In5Ag4Sr2 [Fmmm, No. 69] by DFT (r2SCAN) -> mean atomic volume 25.5 Å³/atom
FeB2 [P6/mmm] by DFT-PBEsol -> mean atomic volume 7.1 Å³/atom; vs experiment: volume 8.12 Å³/atom (diffraction)
AuCaSi3 [I4mm, No. 107] by PET-MAD-S 1.6 (machine-learned potential) -> mean atomic volume 18.4 Å³/atom
Cd5MgS6 [Cm, No. 8] by DFT (r2SCAN) -> mean atomic volume 24.9 Å³/atom